Simulation summary

rVV10 predicts that Ta2WSnS8 (P3m1) (on the lattice of Ta2WSnSe8) has a frequency of the lowest Γ-point optical mode (negative values denote imaginary frequencies) of -85.31 cm⁻¹.
DFT-r2SCAN predicts that a (11-1)-oriented surface of Bi1 La1 O4 (C2/c, No. 15) (outermost layer O, subsurface Bi, from the bulk band edges) has a surface ionisation energy of 7.3 eV.
DFT-r2SCAN predicts that ZrRhSb (F-43m) (remark: signs depend on the cell's orientation) has a piezoelectric charge coefficient d14 of -4.4 pC/N.
DFT-PBEsol predicts that B1 Pt6 Sc2 (Fm-3m, No. 225) has a frequency of the lowest Γ-point optical mode (negative values denote imaginary frequencies) of 77.98 cm⁻¹.
DFT-r2SCAN gives As1 Na1 O6 Ti2 (C2/c, No. 15) an electric field gradient Vzz at Na of -0.80 ×10²¹ V/m², a Na-site field-gradient asymmetry parameter of 0.91, a magnitude of CQ(Na) of 2.01 MHz, a Na NQR frequency ν_NQR (highest line) of 1.14 MHz, an electric field gradient Vzz at Ti of -2.77 ×10²¹ V/m² and a Ti-site field-gradient asymmetry parameter of 0.91.
DFT-PBEsol predicts that In1 K1 S2 (C2, No. 5) has an effective mass of electrons of 0.36 m0.
r²SCAN+D3(BJ) gives γ-InSe (-2% [1-100] uniaxial strain) (remark: without LO-TO splitting) a maximum zone-center phonon frequency (no LO-TO splitting) of 231 cm⁻¹. As measured, unstrained InSe (gamma (layered), R3m) has a highest zone-centre phonon of 227 cm⁻¹ (Raman).
r²SCAN+rVV10 gives Ga1 Ir1 S3 (P21/m, No. 11) a distance between the nearest gallium and sulfur atoms of 2.22 Å and a distance between the nearest iridium and sulfur atoms of 2.35 Å.
DFT-r2SCAN gives Al7 Nb1 O48 Ta16 (Fmm2, No. 42) (remark: the magnetic order is undecided) a total magnetic moment per atom of 0.0 Bohr magnetons per atom.
DFT-r2SCAN predicts that As2 N1 Ru2 Sr2 (C2/m, No. 12) has a C44 of 52.8 GPa, a C55 of 41.1 GPa, a C66 of 43.7 GPa, a C15 of -0.8 GPa, a C25 of 18.2 GPa and a C35 of -9.9 GPa.
DFT-HSE06 predicts that Cr1 N6 Ti5 (C2/m, No. 12) (remark: not the ground state; doubtful: it includes the strain energy of another functional's geometry) has a ΔEf of -1.6 eV/atom.
optB88-vdW gives Cs1 Cu1 S3 Zr1 (Cmcm, No. 63) a volume of 24 Å^3/atom.
DFT-r2SCAN gives Ba1 Si1 Sr1 (Pnma, No. 62) a bulk modulus divided by modulus of rigidity of 1.92, a P-wave velocity VP of 3.23 km/s, a sound velocity vT (shear mode) of 1.79 km/s, an average acoustic velocity of 1.99 km/s, a Debye temperature θD of 179 K and a κL,min of 0.35 W m⁻¹ K⁻¹.
r²SCAN+rVV10 predicts that As1 Ge1 Se1 (C2/m, No. 12) has an effective mass of electrons of 0.45 m0.
DFT-PBEsol predicts that CrB-type ScSi ((100)-plane biaxial strain: +3%, cell clamped out of plane) has a computed Eg of 0.0 eV. In experiments on unstrained ScSi (Cmcm), the band gap is 0 eV (metallic, no gap).
DFT-r2SCAN gives Ag1 Cr2 S4 (Fd-3m, No. 227) a square root of the per-axis mean-square displacement (MSD) of Ag at 0 K of 0.043 Å, a square root of the per-axis mean-square displacement (MSD) of Cr at 0 K of 0.045 Å and a square root of the per-axis mean-square displacement (MSD) of S at 0 K of 0.050 Å.